At the DFT-r2SCAN level, a Mg-on-Ga substitution (site 2 of 7) in monoclinic Ga<sub>7</sub>InN<sub>8</sub> [Pm] (1/14 substitution) shows an energy of substitution of 1.10 eV. As measured, unstrained CaMn2P2 (P-3m1) has an ordered moment of 4.2 μB (single crystal, for Mn, 6 K, single-crystal neutron diffraction). According to DFT-PBEsol, CaMn2P2 [I4/mmm] (-0.5% biaxial strain in the (001) plane) has a DOS within ~0.2 eV of E<sub>F</sub> of 0.708 states/eV per atom, a degree of spin polarisation around E<sub>F</sub> of -38.69 %, a maximum site-projected spin moment of 1.094 μB, a magneto-crystalline anisotropy energy per atom (positive values indicate an easy axis) of 0.054 meV atom⁻¹, a MAE per unit volume (positive for easy-axis anisotropy) of 0.602 MJ/m³ and a M<sub>orb</sub> for the most magnetic atomic species of 0.011 μB. At the DFT-r2SCAN level, monoclinic Zn<sub>2</sub>Ni<sub>3</sub>La<sub>2</sub> [C2/m] shows a mean atomic volume of 18.2 Å³ per atom. According to r2SCAN+rVV10 with HSE06 band edges, cubic ZnSe (110) with a cubic Rb<sub>2</sub>S (110) overlayer has a ΔE<sub>v</sub> (Rb<sub>2</sub>S relative to ZnSe) of -0.49 eV and a ΔE<sub>c</sub> (Rb<sub>2</sub>S relative to ZnSe) of 0.13 eV. At the r2SCAN+rVV10 level, tetragonal Zr<sub>3</sub>GeO<sub>8</sub> (001) on fcc Cu (100) (remark: an idealized interface; this method failed its lab check) shows an inverse interfacial capacitance density including ionic relaxation of 0.9 m²/F and a static EOT adder with relaxed ions of 0.3 Å. According to DFT-r2SCAN, monoclinic PuY<sub>2</sub>K<sub>3</sub>O<sub>6</sub> [C2/m] has an energy above hull (E<sub>hull</sub>) of 4 meV atom⁻¹, an E<sub>coh</sub> of 5.50 eV/atom, a calculated density of 5.34 g/cm³ and a ΔH<sub>f</sub> (incl. SOC) of -2.907 eV/atom. According to r2SCAN+U, trigonal VBaNaF<sub>6</sub> [P312] has an enthalpy of formation of -3.51 eV/atom. According to DFT-PBEsol, cubic ZrYF<sub>6</sub> [Fm-3m] (uniaxially strained by +1.5% along [110]) has a lowest q = 0 optical phonon frequency ν<sub>opt</sub> (minus sign if imaginary) of 58.74 cm^-1. According to DFT-PBEsol, tetragonal Cu<sub>2</sub>CaSiTe<sub>4</sub> [I-42m] (remark: doubtful) has a mean high-frequency relative permittivity of 10.12 and a directionally averaged long-wavelength refractive index of 3.182. At the DFT-r2SCAN level, tetragonal MoV<sub>2</sub>H [I-4m2] shows a magnetic moment of 0.00 Bohr magnetons per atom. According to DFT-r2SCAN, the (110) surface of cubic ZnHf [Pm-3m] has a specific surface energy of 1.95 J/m². At the DFT-r2SCAN level, monoclinic RuCd<sub>2</sub>Na<sub>3</sub>O<sub>6</sub> [C2/m] shows a m<sub>e</sub>* (DOS) of 8.1 m_0, a conduction band effective density of states N<sub>c</sub> at room temperature of 5.8e+20 cm^-3, a CB1–CB2 separation within the CBM spin channel of 0.12 eV, an effective mass of holes of 5.2 m_0, a m*<sub>DOS</sub>,h of 9.6 m_0 and a VB effective density of states at room temperature of 7.4e+20 cm^-3. At the r2SCAN + SOC level, D022 niobium trialuminide (remark: The undoped crystal's own electrons and holes change the coefficient by 10 μV/K or more up to 10²¹ per cm³ at 300 K, up to 10²¹ at 600 K and up to 10²¹ at 900 K, and the second set's often at heavier doping and lower temperature too. Those values hang on the overlap, and on giving electrons and holes the same relaxation time. HSE06 gives these bands no gap) shows a Seebeck coefficient S<sub>a</sub> of the undoped material at room temperature of 11 μV/K, a Seebeck coefficient S<sub>a</sub> of the undoped material at 600 K of 29 μV/K, a Seebeck coefficient S<sub>a</sub> of the undoped material at 900 K of 36 μV/K, a Seebeck coefficient along c at zero doping and T = 300 K of -15 μV/K, a Seebeck coefficient along c at zero doping and T = 600 K of -8 μV/K and a Seebeck coefficient along c at zero doping and T = 900 K of -5 μV/K. According to DFT-r2SCAN, orthorhombic In<sub>9</sub>Pd<sub>2</sub>La<sub>3</sub> [Immm] has a small-sphere absorption in water over the 400–700 nm range of 15 μm²/μm³ and a small-sphere absorption in water over the 700–1350 nm range of 4.0 μm²/μm³. At the r2SCAN+rVV10 level, trigonal Cr<sub>2</sub>MnO<sub>8</sub> [P-3] shows an enthalpy of formation of -1.76 eV/atom. According to PET-OMAD-S (machine-learned potential), tetragonal Rh<sub>4</sub>TiIn<sub>3</sub> [P4/mmm] has an arithmetic mean of the Voigt and Reuss shear moduli of 65.19 GPa, an E<sub>VRH</sub> of 173.7 GPa, a second-order elastic constant C<sub>11</sub> of 250.3 GPa, a second-order elastic constant C<sub>12</sub> of 120.6 GPa, a second-order elastic constant C<sub>13</sub> of 149.8 GPa and a second-order elastic constant C<sub>33</sub> of 213.1 GPa.